Computed values

We ran r2SCAN+rVV10 on dimethylammonium copper trichloride (C2H8Cl3CuN) in P-1 and found that its magnetic moment per atom is 0.03 μB/atom.

When Rb2SbSeCl5 in I4mm is calculated with PET-MAD-S 1.6 (machine-learned potential) (remark: without LO-TO splitting), the ω_max(Γ) is 290 cm-1.

When B19 TiAu is calculated with hybrid DFT (HSE06), the calculated energy band gap is 0.00 eV.

We ran DFT (r2SCAN) on La2Pt3CuSb4 in P-4m2 and found that its reflection dip wavelength λ_dip is 700 nm and its reflectance at the dip minimum is 46 %.

We ran DFT (r2SCAN) on Zr2Pt2Ga in C2/c and found that its Zr 4d orbital occupancy per atom is 2.9, its barycentre of the filled part of the Zr 4d band referenced to the Fermi energy is -2.48 eV, its Pt 5d orbital occupancy per atom is 8.9, its barycentre of the filled part of the Pt 5d band referenced to the Fermi energy is -4.06 eV, its Ga 4s orbital occupancy per atom is 1.2 and its barycentre of the filled part of the Ga 4s band referenced to the Fermi energy is -7.14 eV.

When UTa2O8 in C2/m is calculated with DFT (r2SCAN), the energy above the ground-state hull is 28 meV atom⁻¹, the cohesion energy is 7.13 eV per atom, the crystal density is 8.99 g cm⁻³ and the DFT+SOC formation energy is -3.130 eV per atom.

We ran a hybrid's calculation of manganese's light (HSE06 ΔSCF on r2SCAN+U's structure, scaled to measurement) on Zn5SbO7F in Cm and found that its emission energy Eem of Mn²⁺ is 2.47 eV.

We ran r2SCAN+SOC on holes in CuTe2Br in P21/c (remark: The undoped crystal's own electrons and holes change the coefficient by 10 μV/K or more up to 10¹⁸ per cm³ at 600 K and up to 10²⁰ at 900 K, and the second set's often at heavier doping and lower temperature too. Those values, of which some even have their sign reversed, hang on the gap, and on giving electrons and holes the same relaxation time. r2SCAN usually makes a gap too narrow. HSE06 gives these bands a gap of 1.25 eV) and found that its thermoelectric power at room temperature and a carrier density of 1e+18 cm⁻³ is 671 μV/K, its thermoelectric power at room temperature and a carrier density of 1e+19 cm⁻³ is 473 μV/K, its thermoelectric power at room temperature and a carrier density of 1e+20 cm⁻³ is 278 μV/K and its thermoelectric power at room temperature and a carrier density of 1e+21 cm⁻³ is 102 μV/K.

We ran hybrid DFT (HSE06) on the (100) surface of MnFe2Co3 in Cmmm (8.3 Å film) and found that its magnetic moment per atom is 2.66 μB/atom.

When TiFe14Al in Cmmm is calculated with DFT (r2SCAN), the magnetization is 2.05 T and the spin polarization ratio at the Fermi level is -28 %.

When Fe4Ni5 in I4/mmm is calculated with DFT (r2SCAN), the bulk modulus K is 198 GPa.

We ran DFT (r2SCAN) on Sr2BiAlO6 in I4/m and found that its energy above the ground-state hull is 23 meV atom⁻¹, its cohesion energy is 5.13 eV per atom, its crystal density is 6.73 g cm⁻³ and its DFT+SOC formation energy is -2.436 eV per atom.

We ran r2SCAN+rVV10 on CuGa2(SeO3)4 in P21/c and found that its effective density of states in the valence band at room temperature is 1.4e+21 per cm³ and its valence-band separation Ev1 − Ev2 within the VBM spin channel is 0.05 eV.

When Ba2In2Bi2Sb in C2/m is calculated with r2SCAN+rVV10, the In quadrupolar coupling magnitude is 66.8 MHz, the highest NQR transition frequency for In is 11.1 MHz, the Vzz at the Bi nucleus is -85.3 ×10²¹ V/m², the asymmetry parameter of the electric field gradient at Bi is 0.17, the Bi quadrupolar coupling magnitude is 870 MHz and the highest NQR transition frequency for Bi is 145 MHz.

We ran DFT (r2SCAN) on interstitial O in Pt5In in Cmmm and found that its binding energy for single-O insertion is -0.99 eV, its volume occupied by a single inserted O atom is 12.5 Å3 and its change in total magnetic moment of the cell on adding one O atom is 0.00 Bohr magnetons.

When Cs4YNp3S8 in R-3m is calculated with r2SCAN+rVV10, the magnetization is 0.29 T.